Calculated properties

InBiNa2S4 (P2/m, monoclinic)
functional: r2SCAN shifted to the HSE06 gap
refractive index at 589 nm (nearly perpendicular to the ab plane): 2.67
refractive index at 589 nm (along b): 2.91
refractive index at 589 nm (at 3° from a): 2.96

P6_3/mmc V2GaC(0001)/F-43m beryllium sulfide (110) interface
functional: r2SCAN+rVV10
remark: this method failed a lab check: work of separation
work of separation: 2.14 J/m²

Re2ThLa2N6 (I4/mmm, tetragonal)
functional: r2SCAN meta-GGA
electrons per atom (filled shells, Th 5f): 0.7
band centre from the Fermi level (filled shells, Th 5f): -2.83 eV
electrons per atom (filled shells, Re 5d): 4.8
band centre from the Fermi level (filled shells, Re 5d): -4.15 eV
electrons per atom (filled shells, N 2p): 4.0
band centre from the Fermi level (filled shells, N 2p): -4.13 eV

PtV/zirconia gate stack
functional: r2SCAN with HSE06 band edges
remark: a learned potential made the glass; doubtful
hole barrier: 3.61 eV

Rb3AgSe2 (R-3c)
functional: r2SCAN+rVV10
electron mass (in the ab plane): 0.49 m_e
electron mass (along c): 0.25 m_e

PtHf2P2 (P6_3/mmc, hexagonal)
functional: r2SCAN meta-GGA
states at the Fermi level per eV per atom of its element (Hf 5d): 0.36
states at the Fermi level per eV per atom of its element (Pt 5d): 0.060
states at the Fermi level per eV per atom of its element (P 3p): 0.045

Sn2IrHf6 (P-62m, hexagonal)
functional: r2SCAN meta-GGA
interband ε2 (0.5 eV): 39
interband ε2 (0.75 eV): 29
interband ε2 (1 eV): 24
interband ε2 (1.25 eV): 22
interband ε2 (1.5 eV): 21
interband ε2 (2 eV): 20

ordered Hf0.75Zr0.25N (Pm-3m, cubic)
functional: linear response in r2SCAN
electron-phonon coupling λ in r2SCAN: 0.91

Li4PbGeO6 (C2)
functional: r2SCAN shifted to the HSE06 gap
refractive index at long wavelengths: 1.92
electronic permittivity: 3.68
refractive index at 589 nm: 1.96
birefringence at long wavelengths: 0.097
birefringence at 589 nm: 0.108
Abbe number: 28

Nb2S (P4/nmm, tetragonal)
functional: r2SCAN+rVV10
formation energy: -0.8 eV/atom

C14H15N5S2 (P-1)
functional: r2SCAN+rVV10
mean Bader basin volume (C): 9.9 Å³
mean Bader basin volume (H): 6.2 Å³
mean Bader basin volume (N): 14.1 Å³
mean Bader basin volume (S): 28.4 Å³

ZnAu4Ag (C2/m, monoclinic)
functional: r2SCAN meta-GGA
bulk modulus: 138 GPa

AuPt3CaB (P6/mmm, hexagonal)
functional: r2SCAN meta-GGA
states at the Fermi level: 0.25 per eV per atom

shandite Sn2Co3S2
functional: vdW-DF2
longitudinal speed of sound: 4.24 km/s
transverse speed of sound: 2.32 km/s
Debye temperature: 293 K

BiK2LiBr6 (R-3, rhombohedral), lattice fixed to that of LiK2BiCl6
functional: HSE06 hybrid DFT
theoretical band gap: 4.0 eV

WYSrBaO6 (P-1, triclinic)
functional: r2SCAN+U
elastic constant (C11): 230 GPa
elastic constant (C12): 119 GPa
elastic constant (C13): 83.2 GPa
elastic constant (C22): 227 GPa
elastic constant (C23): 102 GPa
elastic constant (C33): 242 GPa

UIn2NaI6 (R3, rhombohedral)
functional: r2SCAN+U
mean Bader basin volume (Na): 10.7 Å³
mean Bader basin volume (In): 34.9 Å³
mean Bader basin volume (U): 24.5 Å³
mean Bader basin volume (I): 55.1 Å³

Ag3MnO4 (C2/c)
functional: r2SCAN+U
bulk modulus: 75 GPa

CuRb3O3 (P-1, triclinic)
functional: r2SCAN meta-GGA
field gradient Vzz (Cu): -7.95 ×10²¹ V/m²
field gradient's asymmetry (Cu): 0.13
quadrupole coupling size (Cu): 42.3 MHz
highest NQR line (Cu): 21.2 MHz

InZn5Sc6 (Cmmm, orthorhombic)
functional: PET-MAD-S 1.6 (machine-learned potential)
bulk modulus: 73 GPa

Zr2Gd2O7 (Pmm2, orthorhombic)
functional: r2SCAN meta-GGA
volume: 13 Å³/atom

Ca4O3F2 (C2/m, monoclinic)
functional: r2SCAN meta-GGA
bulk over shear modulus: 1.88
longitudinal sound speed: 6.96 km/s
transverse sound speed: 3.88 km/s
mean sound speed: 4.32 km/s
Debye temperature: 519 K
minimum lattice thermal conductivity: 1.3 W/(m K)

In6Rb2As4Se (Fmm2, orthorhombic), temperature: 600, bands: hse06, carriers: holes, doping: 19
functional: r2SCAN's bands fitted to HSE06's (with spin-orbit coupling)
band gap of the bands used, in HSE06 with spin-orbit coupling: 1.00 eV

SnPdLa (P-6m2, hexagonal)
functional: HSE06 hybrid DFT
formation energy: -1.1 eV/atom

CoMoNb6 (I4/mmm, tetragonal)
functional: r2SCAN meta-GGA
interband ε2 (3 eV): 19
interband ε2 (5 eV): 16

SnMgCu2SSe3 (Cm, monoclinic)
functional: MACE-MPA-0 (machine-learned potential)
shear modulus (Hill average): 19.29 GPa
Young's modulus (Hill average): 51.77 GPa
Poisson's ratio (Hill average): 0.342
longitudinal speed of sound in a polycrystal: 4.124 km/s
transverse speed of sound in a polycrystal: 2.023 km/s
elastic Debye temperature: 235.4 K

CaMn2O4 (Pbcm)
functional: RPBE
longitudinal speed of sound: 5.20 km/s
transverse speed of sound: 3.32 km/s
Debye temperature: 455 K

RbAtBr2 (R-3m, rhombohedral)
functional: r2SCAN+rVV10
field gradient Vzz (Rb): 2.98 ×10²¹ V/m²
field gradient's asymmetry (Rb): 0.00
quadrupole coupling size (Rb): 9.63 MHz
highest NQR line (Rb): 4.81 MHz
field gradient Vzz (At): 394 ×10²¹ V/m²
field gradient's asymmetry (At): 0.00

BaCmCl5 (C2/c)
functional: r2SCAN+rVV10
hole mass (at 18° from [10−1]): 0.90 m_e
hole mass (at 5° from [101]): 1.8 m_e
hole mass (along b): 6.4 m_e

Ba2CaB2O6 (C2/m, monoclinic)
functional: a hybrid's calculation of manganese's light (HSE06 ΔSCF on r2SCAN+U's structure, scaled to measurement)
energy of Mn²⁺'s emission: 2.063 eV

Pd2La2GeAs (P-6m2, hexagonal)
functional: r2SCAN meta-GGA
field gradient Vzz (La): -2.71 ×10²¹ V/m²
field gradient's asymmetry (La): 0.00
quadrupole coupling size (La): 13.5 MHz
highest NQR line (La): 2.89 MHz
field gradient Vzz (Ge): -3.14 ×10²¹ V/m²
field gradient's asymmetry (Ge): 0.00

RbK4CuSb2 (R-3m)
functional: vdW-DF3-opt1
theoretical band gap: 0.9 eV